When orthorhombic lanthanum nickel germanide (La3Ni2Ge7) in Cmmm, orthorhombic is calculated with r2SCAN, the energy above hull is 49 meV/atom, the cohesive energy is 4.70 eV/atom, the states at Fermi level is 0.34 per eV per atom, the unenhanced Sommerfeld coefficient is 9.6 mJ/(mol K²) and the density is 7.17 g/cm³. When MnPt2Zn in Pmmm is calculated with r2SCAN, the energy above hull is 0.0 meV/atom, the cohesive energy is 4.71 eV/atom, the states at Fermi level is 0.24 per eV per atom, the unenhanced Sommerfeld coefficient is 2.28 mJ/(mol K²), the density is 14.67 g/cm³ and the formation energy with spin-orbit coupling is -0.670 eV/atom. We ran r2SCAN on tetragonal Ag9ZnIn2 intermetallic in P4/mmm, tetragonal and found that its energy above hull is 17 meV/atom, its cohesive energy is 2.70 eV/atom, its states at Fermi level is 0.25 per eV per atom, its unenhanced Sommerfeld coefficient is 7.0 mJ/(mol K²) and its density is 9.88 g/cm³. We ran r2SCAN+rVV10 on rhombohedral AgSn2Se3S in R-3m, rhombohedral and found that its energy above hull is 55 meV/atom, its cohesive energy is 3.40 eV/atom, its states at Fermi level is 0.43 per eV per atom, its unenhanced Sommerfeld coefficient is 7.14 mJ/(mol K²), its density is 5.76 g/cm³ and its formation energy with spin-orbit coupling is -0.350 eV/atom. We ran r2SCAN on orthorhombic Hf2ZrNi4Ge2Si2 in Immm, orthorhombic and found that its energy above hull is 0.0 meV/atom, its cohesive energy is 5.76 eV/atom, its states at Fermi level is 0.18 per eV per atom, its unenhanced Sommerfeld coefficient is 4.6 mJ/(mol K²), its density is 9.33 g/cm³ and its formation energy with spin-orbit coupling is -0.841 eV/atom. We ran r2SCAN on hexagonal Ti2PdPtGa2 intermetallic in P-6m2, hexagonal and found that its energy above hull is 5 meV/atom, its cohesive energy is 4.92 eV/atom, its states at Fermi level is 0.39 per eV per atom, its unenhanced Sommerfeld coefficient is 5.46 mJ/(mol K²), its density is 9.74 g/cm³ and its formation energy with spin-orbit coupling is -0.783 eV/atom. We ran r2SCAN on orthorhombic SrPdCd2 intermetallic in Cmcm, orthorhombic and found that its energy above hull is 0.0 meV/atom, its cohesive energy is 2.53 eV/atom, its states at Fermi level is 0.55 per eV per atom, its unenhanced Sommerfeld coefficient is 5.20 mJ/(mol K²) and its density is 7.23 g/cm³. When triclinic CrNi4Rh intermetallic in P-1, triclinic is calculated with r2SCAN, the energy above hull is 100 meV/atom, the cohesive energy is 4.54 eV/atom, the states at Fermi level is 1.37 per eV per atom, the unenhanced Sommerfeld coefficient is 19.38 mJ/(mol K²) and the density is 9.32 g/cm³. When orthorhombic SrZrNi10 intermetallic in Pmmm, orthorhombic is calculated with r2SCAN, the energy above hull is 38 meV/atom, the cohesive energy is 4.62 eV/atom, the states at Fermi level is 0.76 per eV per atom, the unenhanced Sommerfeld coefficient is 21.6 mJ/(mol K²) and the density is 7.96 g/cm³. We ran r2SCAN on cubic LaYAgSn intermetallic in F-43m, cubic and found that its energy above hull is 103 meV/atom, its cohesive energy is 4.12 eV/atom, its states at Fermi level is 0.55 per eV per atom, its unenhanced Sommerfeld coefficient is 5.24 mJ/(mol K²), its density is 6.88 g/cm³ and its formation energy with spin-orbit coupling is -0.576 eV/atom. We ran r2SCAN on orthorhombic NiPt intermetallic in Pmc2_1, orthorhombic and found that its energy above hull is 39 meV/atom, its cohesive energy is 5.26 eV/atom, its states at Fermi level is 0.99 per eV per atom, its unenhanced Sommerfeld coefficient is 4.68 mJ/(mol K²), its density is 15.96 g/cm³ and its formation energy with spin-orbit coupling is -0.084 eV/atom. Experimentally, NiPt (P4/mmm) has a formation enthalpy of -19 kJ/mol (298 K, calorimetry). Experimentally, Pt0.5Ni0.5 (alloy, disordered fcc, Fm-3m) has a Sommerfeld coefficient of 12.81 mJ/(mol K²) (polycrystal, disordered, low-temperature specific heat). When monoclinic strontium rhodium nitride (Sr6RhN) in C2/m, monoclinic is calculated with r2SCAN+rVV10, the energy above hull is 71 meV/atom, the cohesive energy is 3.08 eV/atom, the states at Fermi level is 0.52 per eV per atom, the unenhanced Sommerfeld coefficient is 9.76 mJ/(mol K²) and the density is 3.58 g/cm³. We ran r2SCAN on orthorhombic La2Mn3Sn5 intermetallic in Ibam, orthorhombic and found that its energy above hull is 71 meV/atom, its cohesive energy is 3.79 eV/atom, its states at Fermi level is 0.51 per eV per atom, its unenhanced Sommerfeld coefficient is 11.9 mJ/(mol K²), its density is 7.08 g/cm³ and its formation energy with spin-orbit coupling is -0.409 eV/atom. When hexagonal Pr5Ge3C in P6_3/mcm, hexagonal is calculated with r2SCAN, the energy above hull is 101 meV/atom, the states at Fermi level is 0.97 per eV per atom, the unenhanced Sommerfeld coefficient is 20.61 mJ/(mol K²) and the density is 6.57 g/cm³. When monoclinic protactinium tin sulfide (PaSnS4) in C2/m, monoclinic is calculated with r2SCAN+rVV10, the energy above hull is 123 meV/atom, the cohesive energy is 4.90 eV/atom, the states at Fermi level is 0.47 per eV per atom, the unenhanced Sommerfeld coefficient is 6.66 mJ/(mol K²), the density is 5.10 g/cm³ and the formation energy with spin-orbit coupling is -1.139 eV/atom. When ZrPdZn4 in P6/mmm is calculated with r2SCAN, the energy above hull is 26 meV/atom, the cohesive energy is 3.00 eV/atom, the states at Fermi level is 0.27 per eV per atom, the unenhanced Sommerfeld coefficient is 3.78 mJ/(mol K²) and the density is 8.25 g/cm³. We ran r2SCAN on VRhPdCu in P4mm and found that its energy above hull is 57 meV/atom, its cohesive energy is 4.76 eV/atom, its states at Fermi level is 0.34 per eV per atom, its unenhanced Sommerfeld coefficient is 3.24 mJ/(mol K²) and its density is 9.97 g/cm³. When tetragonal CaAgZnGa2 intermetallic in I-4m2, tetragonal is calculated with r2SCAN, the energy above hull is 36 meV/atom, the cohesive energy is 2.77 eV/atom, the states at Fermi level is 0.40 per eV per atom, the unenhanced Sommerfeld coefficient is 4.65 mJ/(mol K²) and the density is 5.95 g/cm³. When IrPdSi2 in Pmc21 is calculated with r2SCAN, the energy above hull is 21 meV/atom, the cohesive energy is 5.80 eV/atom, the states at Fermi level is 0.20 per eV per atom, the unenhanced Sommerfeld coefficient is 1.88 mJ/(mol K²), the density is 10.15 g/cm³ and the formation energy with spin-orbit coupling is -0.650 eV/atom. When cubic La2CuZn intermetallic in Fm-3m, cubic is calculated with r2SCAN, the energy above hull is 43 meV/atom, the cohesive energy is 3.51 eV/atom, the states at Fermi level is 1.01 per eV per atom, the unenhanced Sommerfeld coefficient is 9.56 mJ/(mol K²) and the density is 6.63 g/cm³. We ran r2SCAN on monoclinic scandium tantalum carbide (Sc2TaC2) in C2/c, monoclinic and found that its energy above hull is 0.0 meV/atom, its cohesive energy is 6.97 eV/atom, its states at Fermi level is 0.32 per eV per atom, its unenhanced Sommerfeld coefficient is 3.80 mJ/(mol K²), its density is 6.73 g/cm³ and its formation energy with spin-orbit coupling is -0.723 eV/atom. When triclinic Pt2Ag4Au3 intermetallic in P-1, triclinic is calculated with r2SCAN, the energy above hull is 34 meV/atom, the cohesive energy is 3.72 eV/atom, the states at Fermi level is 0.30 per eV per atom, the unenhanced Sommerfeld coefficient is 6.39 mJ/(mol K²), the density is 15.52 g/cm³ and the formation energy with spin-orbit coupling is -0.032 eV/atom. We ran r2SCAN on tetragonal Sc5MgAl4 intermetallic in P4/mmm, tetragonal and found that its energy above hull is 20 meV/atom, its cohesive energy is 4.01 eV/atom, its states at Fermi level is 0.48 per eV per atom, its unenhanced Sommerfeld coefficient is 11.3 mJ/(mol K²) and its density is 2.98 g/cm³. When tetragonal TiTa2Nb5 intermetallic in I4/mmm, tetragonal is calculated with r2SCAN, the energy above hull is 30 meV/atom, the cohesive energy is 6.57 eV/atom, the states at Fermi level is 1.54 per eV per atom, the unenhanced Sommerfeld coefficient is 29.04 mJ/(mol K²), the density is 10.11 g/cm³ and the formation energy with spin-orbit coupling is 0.024 eV/atom. When monoclinic Y3Ni4Al2 intermetallic in C2/m, monoclinic is calculated with r2SCAN, the energy above hull is 0.0 meV/atom, the cohesive energy is 4.78 eV/atom, the states at Fermi level is 0.59 per eV per atom, the unenhanced Sommerfeld coefficient is 12.60 mJ/(mol K²) and the density is 5.72 g/cm³. When monoclinic La4Rh2Pd5 intermetallic in P2/m, monoclinic is calculated with r2SCAN, the energy above hull is 42 meV/atom, the cohesive energy is 5.08 eV/atom, the states at Fermi level is 0.34 per eV per atom, the unenhanced Sommerfeld coefficient is 8.8 mJ/(mol K²) and the density is 8.91 g/cm³. When orthorhombic SrZn2Al5 intermetallic in Immm, orthorhombic is calculated with r2SCAN, the energy above hull is 41 meV/atom, the cohesive energy is 3.01 eV/atom, the states at Fermi level is 0.24 per eV per atom, the unenhanced Sommerfeld coefficient is 4.48 mJ/(mol K²) and the density is 3.84 g/cm³. We ran r2SCAN on monoclinic nickel zinc nitride (Ni4ZnN) in C2/c, monoclinic and found that its energy above hull is 60 meV/atom, its cohesive energy is 4.23 eV/atom, its states at Fermi level is 0.57 per eV per atom, its unenhanced Sommerfeld coefficient is 8.10 mJ/(mol K²) and its density is 8.39 g/cm³. When tetragonal copper indium fluoride (Cu2InF8) in I422, tetragonal is calculated with r2SCAN, the energy above hull is 93 meV/atom, the cohesive energy is 3.60 eV/atom, the states at Fermi level is 0.42 per eV per atom, the unenhanced Sommerfeld coefficient is 10.9 mJ/(mol K²) and the density is 4.84 g/cm³. We ran r2SCAN on Fe19Ge12 in C2 and found that its energy above hull is 64 meV/atom, its cohesive energy is 4.36 eV/atom, its states at Fermi level is 0.51 per eV per atom, its unenhanced Sommerfeld coefficient is 37.5 mJ/(mol K²) and its density is 7.78 g/cm³. When triclinic Eu2Co(SO4)2(TeO3)2 in P-1, triclinic is calculated with r2SCAN+U, the energy above hull is 0.0 meV/atom, the states at Fermi level is 0.34 per eV per atom, the unenhanced Sommerfeld coefficient is 16.8 mJ/(mol K²), the density is 5.12 g/cm³ and the formation energy with spin-orbit coupling is -1.972 eV/atom. We ran r2SCAN on Sr2PdPt4Ge3 in P-4m2 and found that its energy above hull is 53 meV/atom, its cohesive energy is 4.98 eV/atom, its states at Fermi level is 0.51 per eV per atom, its unenhanced Sommerfeld coefficient is 12.1 mJ/(mol K²), its density is 10.78 g/cm³ and its formation energy with spin-orbit coupling is -0.749 eV/atom.